KGdTe₂ (R-3m, no. 166), -0.8% axial strain in the [0001] direction / PBEsol / lowest optical phonon at the zone centre (negative if imaginary): 90.00 cm⁻¹
CsSb₄O₆Br (P6/mmm, no. 191) / r²SCAN+rVV10 / field gradient Vzz (Br): 0.178 ×10²¹ V/m² / field gradient's asymmetry (Br): 0.00 / quadrupole coupling size (Br): 1.33 MHz / highest NQR line (Br): 0.665 MHz
Pt₄Se (P-42₁c, no. 114) / MS-PBEl (remark: doubtful: the average over energy may be far from the value at the Fermi level itself, and can even change the other way) / density of states within about 0.2 eV of the Fermi level: 0.490 states/eV per atom
HfPdCuSi₂ (I-4m2, no. 119) / r2SCAN / reflectance (450 nm): 50 % / reflectance (550 nm): 52 % / reflectance (633 nm): 50 % / reflectance (650 nm): 48 %
Nb3Al2N (P4132) / r2SCAN / electrons per atom (filled shells, Nb 4d): 4.1 / band centre from the Fermi level (filled shells, Nb 4d): -2.77 eV / electrons per atom (filled shells, Al 3p): 2.2 / band centre from the Fermi level (filled shells, Al 3p): -3.51 eV / electrons per atom (filled shells, N 2p): 4.0 / band centre from the Fermi level (filled shells, N 2p): -5.62 eV
C₁₅H₂₀N₂O₂ (C2, no. 5) / r²SCAN+rVV10 / electron mass (at 6° from c): 3.6 m_e / electron mass (along b): 30 m_e / electron mass (at 6° from the normal to the bc plane): 32 m_e
Nb₂Se₉ (P-1, no. 2), O_Se center, Wyckoff position 2i (0.46, 0.3, 0.64), at the chemical potential limit that most favours the defect / r²SCAN+rVV10 with HSE06 band edges / formation energy with Fermi level at valence band top (charge +1): 1.91 eV / formation energy with Fermi level at valence band top (charge 0): 2.15 eV / formation energy with Fermi level at valence band top (charge -1): 2.83 eV / formation energy with Fermi level at valence band top (charge -2): 3.92 eV
Ba2PtRhN2 (Pmmm) / r2SCAN / calculated band gap: 0.0 eV
Tl₃HCl₄ (Pmn2₁, no. 31) / r²SCAN+rVV10 / mean Bader basin volume (Tl): 30.5 Å³ / mean Bader basin volume (H): 2.7 Å³ / mean Bader basin volume (Cl): 30.5 Å³
Ti₄InBi (Cmmm, no. 65) / r2SCAN / quadrupole coupling size (Bi): 77.5 MHz / highest NQR line (Bi): 12.3 MHz
K2NpTe3 (C2/m) / r²SCAN+rVV10 / electron density of states mass: 16 m_e / effective density of conduction states at 300 K: 1.6e+21 per cm³ / distance to the next conduction band of its spin: 0.02 eV / hole mass: 5.4 m_e / hole density of states mass: 11 m_e / effective density of valence states at 300 K: 8.6e+20 per cm³
Ag₄GeO₄ (P-1, no. 2) / r2SCAN / volume: 15 Å³/atom [experimental value: volume = 14.52 Å³/atom (diffraction)]
HfNbCr (Imma, no. 74) / r2SCAN / field gradient Vzz (Hf): -4.20 ×10²¹ V/m² / field gradient's asymmetry (Hf): 0.25 / quadrupole coupling size (Hf): 342 MHz / highest NQR line (Hf): 72.9 MHz / field gradient Vzz (Nb): 5.11 ×10²¹ V/m² / field gradient's asymmetry (Nb): 0.94
LiSrLa3FeO8 (Amm2) / r²SCAN+U shifted to the HSE06 gap / onset of direct absorption at 1 per μm: 3.29 eV / calculated onset above band gap: 0.11 eV / onset of direct absorption at 10 per μm: 3.71 eV / direct absorption at 589 nm: 0.00 per μm / efficiency of an ideal solar cell 0.5 μm thick by direct absorption: 1.8 %
Sc4SbS2 (Cmcm), (130) surface / RPBE / adsorption energy of N by RPBE: -2.38 eV
BaSeWO₆ (P3, no. 143) / LDA (remark: doubtful: it includes the strain energy of another functional's geometry) / formation energy: -2.3 eV/atom
fcc Rh, Ir_Rh center, substitution level 1/27 / MACE-MPA-0 (machine-learned potential) / substitution energy: -0.1 eV
Lu₄NO₃ (Pm-3m, no. 221), in the unit cell of Sc₄NO₃ / GAM / Poisson's ratio (Hill average): 0.298 / longitudinal speed of sound in a polycrystal: 6.071 km/s / transverse speed of sound in a polycrystal: 3.256 km/s / elastic Debye temperature: 479.5 K
Y₂PtAg (Pmc2₁, no. 26) / r2SCAN / bulk modulus: 90 GPa
La₂NF₂ (P-3m1, no. 164) / r²SCAN+rVV10 / plasma frequency: 3.44 eV / rms Fermi velocity: 4.73 ×10⁵ m/s / resistivity times mean free path: 20.1 ×10⁻¹⁶ Ω m² / lowest plasma frequency: 1.38 eV / highest plasma frequency: 4.09 eV / resistivity times mean free path along best axis: 14.2 ×10⁻¹⁶ Ω m²
CsBS₃O₁₁ (P2₁/c, no. 14) / r2SCAN / elastic constant (C46): -0.3 GPa
Pb₅I₂F₈ (R3m, no. 160) / r²SCAN+rVV10 / electron effective mass: 1.70 m_e
SrCa2Cu (P4/mmm) / r2SCAN / cohesive energy: 2.43 eV/atom / density: 2.80 g/cm³
Sc₄SiTe₂Se (P2/m, no. 10) / r2SCAN / mean interband ε2 from 800 to 2500 nm: 7.9
ordered Zr₀.₅Ti₀.₅Co (Cmcm, no. 63) / r2SCAN / resistivity times mean free path along worst axis: 13.6 ×10⁻¹⁶ Ω m² / spin polarisation of current: 32 %
La₂Sc₂CSb₂ (I4/mmm, no. 139) / r2SCAN / interband ε2 (0.5 eV): 38 / interband ε2 (0.75 eV): 19 / interband ε2 (1 eV): 13 / interband ε2 (1.25 eV): 9.5 / interband ε2 (1.5 eV): 7.8 / interband ε2 (2 eV): 8.0
a-(Sc₂O₃)₀.₃₂₅(ZrO₂)₀.₃₉₇(HfO₂)₀.₂₇₈ / r²SCAN+rVV10 (remark: a learned potential made the glass; this method failed its lab check; its conductivities tend to be low) / Allen-Feldman thermal conductivity (600 K): 1.19 W/(m K)
calcite-type CdCO₃ / r²SCAN0 / elastic constant C33: 113 GPa / elastic constant C44: 38.6 GPa / elastic constant C66: 49.8 GPa
Co2CrGa (P4/mmm) / r2SCAN / nearest neighbours (Co–Cr): 2.44 Å / nearest neighbours (Co–Ga): 2.49 Å
Ag₂CdSiSe₄ (I-42m, no. 121) / r²SCAN + spin-orbit coupling (remark: The undoped crystal's own electrons and holes change the coefficient by 10 μV/K or more up to 10¹⁹ per cm³ at 900 K, and the second set's often at heavier doping and lower temperature too. Those values hang on the gap, and on giving electrons and holes the same relaxation time. r2SCAN usually makes a gap too narrow. HSE06 gives these bands a gap of 1.40 eV) / undoped conductivity over relaxation time (a, 600 K): 0.0027 ×10¹⁸ per Ω m s / undoped conductivity over relaxation time (a, 900 K): 0.066 ×10¹⁸ per Ω m s / undoped conductivity over relaxation time (c, 600 K): 0.0019 ×10¹⁸ per Ω m s / undoped conductivity over relaxation time (c, 900 K): 0.049 ×10¹⁸ per Ω m s
SnS2 (R-3m) / r²SCAN + spin-orbit coupling / undoped conductivity over relaxation time (a, 900 K): 0.0017 ×10¹⁸ per Ω m s / undoped conductivity over relaxation time (c, 900 K): 0.00073 ×10¹⁸ per Ω m s
CaPb (P4/mmm, no. 123) / r2SCAN / wavelength (dip in reflectance): 470 nm / reflectance (dip in reflectance): 33 %